First-principles data

Within r2SCAN meta-GGA, a neutral As vacancy in Sr2FeCrAsO3 (space group P4/nmm) (As-rich) is found to have a unrelaxed formation energy of 3.88 eV and a change of net moment of 1 μB. Within r2SCAN meta-GGA, YNiCuGa2 (space group No. 119) is found to have a quadrupole coupling size (Ga) of 15.5 MHz and a highest NQR line (Ga) of 8.28 MHz. Ba2Ir2In (space group No. 71) was studied in r2SCAN meta-GGA, where its quadrupole coupling size (In) equals 364 MHz and its highest NQR line (In) equals 59.8 MHz. Sr2PdIn8 (space group P4/mmm) was studied in r2SCAN meta-GGA, where its resistivity times mean free path along worst axis equals 21.6 ×10⁻¹⁶ Ω m². the Ti3C2Cl2/ML PtS2 contact was studied in r²SCAN+rVV10, where its unrelaxed work of separation equals 0.246 J/m², its spacing equals 3.344 Å, its work function of the contact equals 4.507 eV and its change of vacuum level on adding the sheet equals 0.253 eV. Within r2SCAN meta-GGA, the (010) surface of Cd3O2S (space group Cc) (ending in CdO over S) is found to have an outer atoms move out from slab middle (O) of -0.14 Å and an outer atoms move out from slab middle (Cd) of -0.36 Å. Within r2SCAN meta-GGA, AgCrZrSe4 (space group No. 74) is found to have an elastic constant (C11) of 95.5 GPa, an elastic constant (C12) of 44.6 GPa, an elastic constant (C13) of 56.2 GPa, an elastic constant (C22) of 114 GPa, an elastic constant (C23) of 58.9 GPa and an elastic constant (C33) of 80.9 GPa. FePaOsO6 (space group No. 15) was studied in r²SCAN+U, where its hole mass (at 18° from [101]) equals 2.8 m_e, its hole mass (at 8° from [10−1]) equals 10 m_e and its hole mass (along b) equals 24 m_e. Within EAM (force field), Cu2Al5 (space group No. 166) (+1.6% biaxial strain in (0001), no Poisson relaxation) is found to have an energy relative to the unstrained cell of 5.459 meV/atom and a mean in-plane stress, positive in tension of 3.468 GPa. Within PBEsol+DMFT, the (100) surface of CaFeO3 (space group Pnma) (10.5 Å film) is found to have a largest lasting moment of a d shell in the paramagnet of 3.766 μB and a largest instantaneous moment of a d shell of 3.920 μB. C10H10Cl2N2O4 (space group No. 14) was studied in r²SCAN+rVV10 shifted to the HSE06 gap, where its refractive index at 589 nm (at 15° from a) equals 1.74, its refractive index at 589 nm (along b) equals 1.82 and its refractive index at 589 nm (at 38° from c) equals 1.96. Fe2Ni9Zn (space group No. 123) was studied in r2SCAN meta-GGA, where its absorption of a small sphere in water (400 to 700 nm) equals 13 μm²/μm³ and its absorption of a small sphere in water (700 to 1350 nm) equals 3.5 μm²/μm³. PaRuB4 (space group Cmmm) was studied in r2SCAN meta-GGA, where its field gradient Vzz (Ru) equals -1.46 ×10²¹ V/m², its field gradient's asymmetry (Ru) equals 0.59, its quadrupole coupling size (Ru) equals 16.2 MHz and its highest NQR line (Ru) equals 4.60 MHz. Cs3CoBr5 (space group I4/mcm) was studied in r²SCAN+U (remark: the magnetic order is undecided), where its magnetic moment equals 0.3 μB per atom. A Zr-for-Al substitution in non-crystalline Al25Hf12.5O62.5 was studied in HSE06 hybrid DFT (remark: this method missed its lab check; a learned potential made the glass; only 3 of 6 sites gave a value), where its standard deviation over sites of the vertical level above valence band (charge +1 to 0) equals 0.21 eV. half-Heusler ZrRhSb (lattice parameters set to NbRhSb values) was studied in r2SCAN meta-GGA, where its computed band gap equals 1.4 eV. C16H30Al2N2O2 (space group No. 2) was studied in HSE06 hybrid DFT, where its computed least direct gap equals 3.66 eV and its computed band gap with spin-orbit coupling equals 3.61 eV. The (011) surface of ZrTa2C3 (space group Immm) (ending in C over Ta, C and Ta) was studied in r2SCAN meta-GGA, where its work function equals 5.3 eV. NbCrAl (space group No. 38) was studied in r2SCAN meta-GGA, where its formation energy equals -0.2 eV per atom. In2S5 (space group No. 9) was studied in r²SCAN+rVV10 shifted to the HSE06 gap, where its computed onset above band gap equals 0.10 eV, its onset of direct absorption at 10 per μm equals 2.98 eV, its direct absorption at 589 nm equals 1.3 per μm and its efficiency of an ideal solar cell 0.5 μm thick by direct absorption equals 19.8 %. Within r2SCAN meta-GGA, Mn2Pd4GaSn (space group No. 166) is found to have a nearest neighbours (Pd–Ga) of 2.60 Å, a nearest neighbours (Mn–Pd) of 2.64 Å and a nearest neighbours (Pd–Sn) of 2.76 Å. AgCuS(010) [Cmcm]/BaTiO3(100) [P4mm] was studied in r²SCAN+rVV10 with HSE06 band edges, where its valence offset (film less substrate) equals 1.01 eV and its conduction offset (film less substrate) equals -1.15 eV. AgMgCr2O8 (space group No. 12) was studied in HSE06 hybrid DFT, where its computed band gap equals 1.9 eV. Within r2SCAN meta-GGA, Sc2YAlN4 (space group No. 156) (lattice parameters set to Sc2InAlN4 values) is found to have a lowest optical phonon at the zone centre (negative if imaginary) of 87.07 cm⁻¹, a mean electronic relative permittivity of 5.854, a long-wavelength refractive index (mean over directions) of 2.420 and a birefringence (extraordinary less ordinary index) of -0.040. Within HSE06 hybrid DFT, a Cu substitutional in C (space group No. 227) is found to have an emission width at 300 K (electron capture at charge 0) of 0.31 eV. LaMgIrSi2 (space group No. 119) was studied in r2SCAN meta-GGA, where its colour CIELAB (L*) equals 74, its colour CIELAB (a*) equals -2, its colour CIELAB (b*) equals 5 and its colour CIELAB (C*) equals 5. Ca2Pd4P3 (space group No. 119) was studied in r2SCAN meta-GGA, where its interband ε2 (0.5 eV) equals 30, its interband ε2 (0.75 eV) equals 22, its interband ε2 (1 eV) equals 30, its interband ε2 (1.25 eV) equals 19, its interband ε2 (1.5 eV) equals 17 and its interband ε2 (2 eV) equals 14. C22H19NOSe (space group No. 1) (under 1 GPa) was studied in rVV10, where its volume equals 9 Å³ per atom. Experiment gives C22H19NOSe (P1) at ambient pressure a volume of 10.32 Å³/atom (100 K, diffraction). Ta7Mo (space group No. 47) was studied in r2SCAN meta-GGA, where its reflectance (450 nm) equals 47 %, its reflectance (550 nm) equals 44 %, its reflectance (633 nm) equals 49 % and its reflectance (650 nm) equals 52 %. Within r2SCAN meta-GGA, La2CuAg2 (space group No. 38) is found to have an electrons per atom (filled shells, La 5d) of 2.3, a band centre from the Fermi level (filled shells, La 5d) of -1.91 eV, an electrons per atom (filled shells, La 4f) of 0.1, a band centre from the Fermi level (filled shells, La 4f) of -1.77 eV, an electrons per atom (filled shells, Cu 3d) of 9.7 and a band centre from the Fermi level (filled shells, Cu 3d) of -3.08 eV. Within r2SCAN meta-GGA, Sr5Ag5Zn2 (space group No. 12) is found to have a formation energy of -0.2 eV per atom. Within r²SCAN+U, Sr3TiMo2O9 (space group No. 5) is found to have a bulk over shear modulus of 1.90, a longitudinal sound speed of 7.35 km/s, a transverse sound speed of 4.09 km/s, a mean sound speed of 4.55 km/s, a Debye temperature of 582 K and a minimum lattice thermal conductivity of 1.6 W/(m K).